Calculations on AlCu (#156) with GGA-PBEsol yield a V/N of 13.5 Å3/atom. When AlCu (C2/m) is measured, the volume is 14.03 Å³/atom (diffraction).
Calculations on Ir (-3% biaxial strain in the (001) plane) with GFN1-xTB (tight binding) yield a V/N of 14.7 Å3/atom. In the lab, unstrained Ir (Fm-3m) shows a volume of 14.15 Å³/atom (diffraction).
Calculations on GeBr2 (#164) with r2SCAN+rVV10 yield a low-frequency dielectric constant of 115.4.
Calculations on rock-salt LaSb (Fm-3m) with GGA-PBEsol yield a D_calc of 6.44 g cm⁻³ and a N(E_F) of 0.13 per eV per atom.
Calculations on NbWMoNi (#216) with RPBE yield a density of states within about 0.2 eV of the Fermi energy of 1.210 states/eV per atom and a Fermi velocity averaged over the Fermi surface of 2.641 10⁵ m/s.
With r²SCAN, we obtain for K2Hg6S7 (P-421m) a net spin moment of 0.00 Bohr magnetons per atom.
With r²SCAN, we obtain for BaSrNb2O6 (#225) a V/N of 13.5 Å3/atom.
Calculations on LiGaH4 (#14) with r2SCAN+rVV10 yield a formation energy from the elements of -0.05 eV per atom.